Computed values

HfInB (hafnium indium boride) (P-3m1, trigonal) | DFT-r2SCAN | net magnetization: 0.00 μB per atom
Rb2PtAs2 (rubidium platinum arsenide) (Cmcm, orthorhombic) | r²SCAN+rVV10 | mass density: 5.73 g/cm3 | energy relative to competing phases: -10 meV atom⁻¹ | E_coh per atom: 3.38 eV atom⁻¹
CaCP2 (R-3m) | DFT (LDA) | lowest ω_opt(Γ) (< 0 if imaginary): 144.8 cm⁻¹
LuAuIn intermetallic (P-62m, hexagonal), nonmagnetic calculation | DFT-r2SCAN | mass density: 12.37 g/cm3 | E_coh per atom: 4.18 eV atom⁻¹ | total DOS at the Fermi energy: 0.30 per eV per atom
CsCoO2 (cesium cobalt oxide) (C2/c, monoclinic) | DFT-r2SCAN | net magnetization: 0.00 μB per atom
TiReFeAl intermetallic (F-43m, cubic) | DFT-r2SCAN | net magnetization: 0.00 μB per atom
RbTlTi2O5 (Cm) | DFT-HSE06 | computed bandgap energy: 3.82 eV
KNa2MnH5 (I4/mcm) | DFT-r2SCAN | mass density: 1.85 g/cm3 | E_coh per atom: 2.18 eV atom⁻¹
alpha-quartz GeO2 (0001) surface, 9.6-Å-thick slab | DFT (LDA) (remark: doubtful: it includes the strain energy of another functional's geometry) | surface energy σ: 0.60 J/m2
Ca2N (P-3m1) | DFT-r2SCAN | net magnetization: 0.00 μB per atom
Cs4Ag3AuI8 (cesium silver gold iodide) (Pm, monoclinic) | DFT-HSE06 | computed bandgap energy: 3.03 eV
L12 TiIr3 | DFT-r2SCAN | mean atomic volume: 14.3 Å³ per atom [lab value: volume 14.36 Å³/atom (diffraction)]